Computed values

crystal  space group  system  functional  remark  result  experiment
Ge$_{2}$S$_{2}$SeTe  No. 156  -  rVV10  -  density 4.906 g/cm³; mean distance to the nearest neighbour 2.619 Å; lattice constant a 3.572 Å; lattice constant c 12.74 Å; mean distance from the Ge site to its 6 nearest neighbours 2.690 Å  -
Zr$_{5}$InPb$_{3}$  No. 193  -  r2SCAN  -  field gradient Vzz (In) 6.51 ×10²¹ V/m²; field gradient's asymmetry (In) 0.00; quadrupole coupling size (In) 122 MHz; highest NQR line (In) 20.3 MHz; field gradient Vzz (Pb) -13.3 ×10²¹ V/m²; field gradient's asymmetry (Pb) 0.73  -
RbLiRuCl$_{6}$  No. 149  -  r2SCAN+rVV10  -  field gradient Vzz (Cl) 17.7 ×10²¹ V/m²; field gradient's asymmetry (Cl) 0.21; quadrupole coupling size (Cl) 35.0 MHz; highest NQR line (Cl) 17.6 MHz  -
BaMgAl  No. 139  +2% [110] uniaxial strain, lateral dimensions fixed  TM  -  density of states within about 0.2 eV of the Fermi level 0.693 states/eV per atom; energy relative to the unstrained cell 2.144 meV/atom; uniaxial stress, positive in tension 1.114 GPa  -
ZrNb$_{2}$C$_{2}$  No. 71  -  r2SCAN  -  unscreened plasma energy of free electrons 4.10 eV; least unscreened plasma energy over polarisations 2.59 eV; lowest plasmon 18.25 eV; sunlight absorbed by an opaque piece 48 %; daylight through a 10 nm film 26 %; width of hyperbolic range 0.00 eV  -
Sc$_{4}$Se$_{2}$S  No. 65  -  r2SCAN  -  electrons per atom (filled shells, Sc 3d) 2.0; band centre from the Fermi level (filled shells, Sc 3d) -2.65 eV; electrons per atom (filled shells, Se 4p) 4.7; band centre from the Fermi level (filled shells, Se 4p) -5.37 eV; electrons per atom (filled shells, S 3p) 4.7; band centre from the Fermi level (filled shells, S 3p) -5.66 eV  -
La$_{2}$VO$_{5}$  No. 141  -  r2SCAN+U  -  volume 18.1 Å³/atom  -
B2 CaPd  -  (110) slab  r2SCAN  -  surface energy 0.78 J/m2  -
vacancy-ordered double perovskite Cs2PdI6  -  -  r2SCAN+rVV10  -  interband ε2 (0.5 eV) 0.05; interband ε2 (0.75 eV) 3.2; interband ε2 (1 eV) 6.1; interband ε2 (1.25 eV) 13; interband ε2 (1.5 eV) 11; interband ε2 (2 eV) 1.5  -
Li$_{2}$CaIn  No. 225  -  r2SCAN  -  mean Bader charge (Li) 0.83 e; mean Bader charge (Ca) 1.24 e; mean Bader charge (In) -2.91 e  -
Y$_{3}$Ru$_{2}$Zn$_{3}$  No. 63  -  r2SCAN  -  states at the Fermi level 0.57 per eV per atom  -
Ga$_{4}$PAsSb$_{2}$  No. 115  cell parameters taken from In$_{4}$PAsSb$_{2}$  PBEsol  -  lowest optical phonon at the zone centre (negative if imaginary) 50.10 cm⁻¹  -
Li4Br2IClF4  Amm2  -  r2SCAN+SOC  -  calculated smallest direct gap 1.141 eV  -
Y$_{4}$Fe$_{4}$Ga  No. 12  -  r2SCAN  -  density 5.77 g/cm³  -
BaBiF$_{6}$  No. 166  -  r2SCAN  -  largest spin moment within a sphere 0.13 μB  -
BaAuP  P63/mmc  electrons  r2SCAN with spin–orbit coupling  The undoped crystal's own electrons and holes change the coefficient by 10 μV/K or more up to 10²⁰ per cm³ at 300 K, up to 10²⁰ at 600 K and up to 10²¹ at 900 K, and the second set's often at heavier doping and lower temperature too. Those values hang on the overlap, and on giving electrons and holes the same relaxation time. r2SCAN can close a real gap  highest power factor over relaxation time (300 K) 6.5 ×10¹⁰ W/(m K² s); highest power factor over relaxation time (600 K) 21 ×10¹⁰ W/(m K² s); highest power factor over relaxation time (900 K) 36 ×10¹⁰ W/(m K² s)  -
V$_{2}$RhGa  No. 139  -  r2SCAN  -  states at the Fermi level 0.38 per eV per atom  -
Fe$_{4}$Rh$_{3}$Ir  No. 47  -  r2SCAN  -  resistivity times mean free path along worst axis 13.2 ×10⁻¹⁶ Ω m²; spin polarisation of current 45 %  -
Ag2AlFeS4  I-4  -  N12-SX  -  largest spin moment on one atom 3.662 μB  -
LiSrP  No. 194  -  r2SCAN  -  hole mass (in the ab plane) 0.55 m_e; hole mass (along c) 0.61 m_e  -
Ni6RhPd  P4/mmm  -  r2SCAN  -  plasma frequency 6.12 eV; rms Fermi velocity 3.99 ×10⁵ m/s; resistivity times mean free path 6.86 ×10⁻¹⁶ Ω m²; lowest plasma frequency 5.95 eV; highest plasma frequency 6.20 eV; resistivity times mean free path along best axis 6.43 ×10⁻¹⁶ Ω m²  -
PbLaBr$_{5}$  No. 11  -  r2SCAN+rVV10  -  formation energy -1.70 eV/atom  -
Al$_{3}$B$_{4}$N$_{4}$P$_{3}$  No. 44  -  PET-OMat-S (machine-learned potential)  doubtful: it includes the strain energy of another functional's geometry  formation energy -0.36 eV/atom  -
Pb$_{2}$FePaO$_{8}$  No. 65  -  HSE06  -  calculated band gap 2.15 eV  -
film of ZnSnAs$_{2}$ (100) on InGaAs$_{2}$ (001) [zincblende (100)], fit 3  -  -  r2SCAN+rVV10  -  work of separation 1.91 J/m²; shortest distance across 2.43 Å; interface dipole -0.12 eV  -
Sr$_{2}$CaSe$_{3}$  No. 164  -  LDA  -  volume 27.3 Å³/atom  -
SnS  P3m1  -  r2SCAN+rVV10  -  calculated least direct gap 1.61 eV; calculated band gap with spin-orbit coupling 0.26 eV  SnS (alpha-SnS, orthorhombic Pnma): smallest direct gap 1.3 eV (single crystal, 300 K, spectroscopic ellipsometry); SnS (orthorhombic, Pnma): band gap 1.08 eV
NaS4Sc3  No. 166  wavelength: 633, thickness: 10  PBEsol  -  redness a* 6; yellowness b* -15; chroma C* 16; share of sunlight that a flat surface absorbs 53 %; transmittance of daylight through a film 10 nm thick 82 %; width of the hyperbolic range of photon energy 0.58 eV  -
amorphous Zr61Hf39 oxide  -  -  r2SCAN  a learned potential made the glass  static dielectric constant 21.067  -
Pb$_{4}$Zr$_{2}$Ta$_{2}$O$_{13}$  No. 1  -  HSE06  -  electronic permittivity 5.10; refractive index 2.26; birefringence 0.034; reflectance below the gap 0.149; electronic polarisability 42.9 Å³ per formula unit  -
hafnon (hafnium silicate)  -  point defect V$_{\mathrm{O}}$  HSE06  -  metastable transition level above valence band (+2/+1) 3.64 eV; metastable transition level below conduction band (+2/+1) 3.60 eV; metastable transition level above valence band (+1/0) 3.04 eV; metastable transition level below conduction band (+1/0) 4.20 eV; metastable transition level above valence band (0/-1) 6.40 eV; metastable transition level below conduction band (0/-1) 0.84 eV  -
TlAsF6  R-3  -  r2SCAN  -  mean phonon frequency (Tl) 41 cm-1; mean phonon frequency (As) 344 cm-1; mean phonon frequency (F) 338 cm-1  -